DFT results

Q: What does r2SCAN meta-GGA give for orthorhombic GdGe3Ni [Cmmm]?
A: The mean Bader charge (Gd) is 1.54 e, the mean Bader charge (Ni) is -0.51 e and the mean Bader charge (Ge) is -0.34 e.

Q: What does DFT (PBEsol) give for Ga6AlPSb6 [Imm2] (-1% biaxial strain in the (001) plane)?
A: The energy relative to the unstrained cell is 1.564 meV/atom and the mean in-plane stress, positive in tension is -0.933 GPa.

Task: estimate the r2SCAN+rVV10 result for monoclinic Rb2C6O4Br2·2H2O [P21/c].
Answer: volume 13.7 Å³ per atom
When Rb2C6O4Br2·2H2O (P21/c) is measured, the volume is 14.44 Å³/atom (293 K, diffraction).

Q: What does r2SCAN+U give for monoclinic I7NpRb4 [C2/m]?
A: The magnetisation is 0.069 T.

Q: What does r2SCAN meta-GGA give for hexagonal Fe3Ge2Sc [P6/mmm]?
A: The interband ε2 (0.5 eV) is 41, the interband ε2 (0.75 eV) is 52, the interband ε2 (1 eV) is 48, the interband ε2 (1.25 eV) is 38, the interband ε2 (1.5 eV) is 28 and the interband ε2 (2 eV) is 22.

Q: What does r2SCAN meta-GGA give for orthorhombic Nb6PtTa5 [Immm]?
A: The elastic constant (C44) is 48.9 GPa, the elastic constant (C55) is 57.1 GPa and the elastic constant (C66) is 49.3 GPa.

Task: estimate the r2SCAN meta-GGA result for MgZrPd4Zn2 [P4/mmm].
Answer: quadrupole coupling size (Zr) 14.6 MHz, highest NQR line (Zr) 4.38 MHz, field gradient Vzz (Pd) 5.20 ×10²¹ V/m², field gradient's asymmetry (Pd) 0.18, quadrupole coupling size (Pd) 82.9 MHz and highest NQR line (Pd) 24.7 MHz

Task: estimate the r2SCAN meta-GGA result for cubic CoInPdSc [F-43m].
Answer: states at the Fermi level 0.33 per eV per atom